Al2FeO4 (Fd-3m, Z = 8, diffraction) | lab-measured | volume of the unit cell 542.5 Å³